Benchmark for KI (Fm-3m)

C12. Calculations give -0.02 GPa with SevenNet-0+D3(BJ) (machine-learned potential), 3.44 GPa with TPSS, 3 GPa with r²SCAN+D3, 3.8 GPa with HSE06, 3.63 GPa with PET-OMAD-S+D3(BJ) (machine-learned potential), 3.1 GPa with revTPSS, 3.7 GPa with revPBE, 3.4 GPa with r2SCAN, 3.5 GPa with BEEF-vdW, 3.85 GPa with PBE, 3.5 GPa with HSEsol, 3.9 GPa with BLYP, 3.7 GPa with PBE0 and 3.48 GPa with PBEsol. Experiment gives 4.3 GPa (adiabatic) and 4.5 GPa (295 K).

Pressure slope of the gap. Calculations give 193 meV/GPa with r²SCAN+rVV10. In the lab it is 171 meV/GPa (NaCl structure, from shift of lowest exciton absorption peak, up to 3 kbar, UV absorption under pressure).

Melting point. Calculations give 850.2 K with r2SCAN. Measurements give 682 °C, or 955 K (rock-salt) and 686 °C, or 959 K (cubic).

Density. Calculations give 3.09 g/cm³ with r²SCAN+U, 2.978 g/cm³ with PBE, 3.09 g/cm³ with r2SCAN, 3.195 g/cm³ with PBEsol and 3.21 g/cm³ with r²SCAN+rVV10. Experiment gives 3.12 g/cm³ (NaCl type), 3.13 g/cm³ (B1), 3.07 g/cm³ and 3.1257 g/cm³.

Heat capacity at 300 K. Calculations give 52.6 J/(K mol KI) with PBE, 51.86 J/(K mol KI) with PET-OMAD-S (machine-learned potential), 51.4 J/(K mol KI) with LDA and 52.12 J/(K mol KI) with PBEsol. In the lab it is 13.16 cal/(mol K) (heat capacity, 298 K) and 52.9 J/(mol K) (heat capacity, 298.15 K, evaluated compilation).

Electron mass. Calculations give 0.338 m_e with r²SCAN+D4, 0.362 m_e with RPBE, 0.341 m_e with r2SCAN, 0.324 m_e with WC, 0.34 m_e with r²SCAN+rVV10, 0.332 m_e with PBE+SOC, 0.335 m_e with PBE, 0.322 m_e with optB88-vdW, 0.338 m_e with SCAN, 0.328 m_e with PBE+D3(BJ), 0.336 m_e with r²SCAN+D3(BJ), 0.375 m_e with GLLB-SC, 0.321 m_e with PBEsol and 0.3 m_e with LDA. Experiment gives 0.536 m_e (polaron mass, low temperature, cyclotron resonance), 0.54 m_e (rock salt, polaron mass) and 0.4 m_e (band mass, cyclotron resonance).

TO phonon. Calculations give 101 cm⁻¹ with vdW-DF2, 99.1 cm⁻¹ with PBEsol, 102 cm⁻¹ with PET-MAD, harmonic, on a structure that the potential relaxed and DFT didn't, 91 cm⁻¹ with PBE0, 115 cm⁻¹ with LDA, 102 cm⁻¹ with r²SCAN-L, 101 cm⁻¹ with r2SCAN, 90.6 cm⁻¹ with HSE06, 87.8 cm⁻¹ with PBE, 107 cm⁻¹ with optB86b-vdW, 105 cm⁻¹ with revPBE+D3, 105 cm⁻¹ with r²SCAN+D4, 100 cm⁻¹ with r²SCANh and 101 cm⁻¹ with vdW-DF-cx. In the lab it is 100 cm⁻¹ (Raman scattering) and 102 cm⁻¹ (NaCl type).

Bulk modulus. Calculations give 9.97 GPa with PET-OMAD, Reuss's bound at 300 K, on a structure that the potential relaxed and DFT didn't, 11 GPa with PBE0, 12.9 GPa with SCAN, 14.9 GPa with LAK, 13.6 GPa with vdW-DF3-opt2, 8.23 GPa with revPBE, 12.9 GPa with vdW-DF2, 12.23 GPa with PBEsol, 16.03 GPa with LDA, 12.9 GPa with rev-vdW-DF2, 11 GPa with HSE06, 12.41 GPa with r2SCAN, 9.4 GPa with TPSS and 15.1 GPa with HSE06+D3. In the lab it is 11.7 GPa (rocksalt, 293 K), 11.51 GPa (295 K, isothermal) and 12 GPa (295 K, average of room-temperature measurements in Landolt-Börnstein).